Simulation summary

orthorhombic Yb₂FeC₄ (No. 72) / r2SCAN / V/N 13 Å³/atom
triclinic HgGeF₅ (No. 2) / r2SCAN+rVV10 / V/N 15 Å³/atom
cubic Pd₃Sn₂S₂ (No. 199) / r2SCAN / V/N 20 Å³/atom
BaIn2Si2 (Cmcm) / r2SCAN / V/N 27 Å³/atom
IrNi6Ag (P4/mmm) / PET-OMat-S (machine-learned potential) / V/N 12 Å³/atom
monoclinic Sc₂Ti₂O₇ (No. 12) / HSE06 / V/N 13 Å³/atom
tetragonal Y₂LuAlO (No. 123) / r2SCAN / V/N 20 Å³/atom
rhombohedral MgVI₄ (No. 166), uniaxial [112̄0] strain of +2.4% / rVV10 / V/N 34 Å³/atom
hexagonal HfTaB₄ (No. 191) / r2SCAN / V/N 9 Å³/atom
hexagonal YSc₁₁ (No. 191) / r2SCAN / V/N 26 Å³/atom
Li7MgMn6Se7Br7 (P3) / r2SCAN+U+rVV10 / V/N 25 Å³/atom
monoclinic ZrRu₂O₅ (No. 14) / r2SCAN / V/N 11 Å³/atom
orthorhombic Ba₂SrY₃Ag₃Sn₃ (No. 44), +2% (100) biaxial strain / r2SCAN+rVV10 / V/N 30 Å³/atom
monoclinic La₄AgC (No. 15) / r2SCAN / V/N 29 Å³/atom
monoclinic Rb₄Cu₂HgO₄ (No. 12) / r2SCAN+U / V/N 23 Å³/atom
cubic ZrB₁₂ (zirconium dodecaboride) (No. 225) / SevenNet-0 (machine-learned potential) / V/N 8 Å³/atom [expt.: volume 7.81 Å³/atom (140 K, diffraction)]
orthorhombic MgSiN₂ (magnesium silicon nitride) (No. 33) / r2SCAN / V/N 11 Å³/atom
CaSnSb2O8 (Cmmm) / PBEsol / V/N 13 Å³/atom
NaLiPb2Cl6 (R3) / r2SCAN / V/N 27 Å³/atom
Na2MnSe2S (C2/m) / r2SCAN / V/N 21 Å³/atom
monoclinic Tl₂Hg₃Br₈ (No. 12) / r2SCAN+rVV10 / V/N 34 Å³/atom
trigonal Bi₄Sb₂S₃ (No. 164) / rVV10 / V/N 30 Å³/atom
Mn6BP (C2) / r2SCAN / V/N 12 Å³/atom
hexagonal Mg₃RuRh₂Ga₃ (No. 189) / r2SCAN / V/N 15 Å³/atom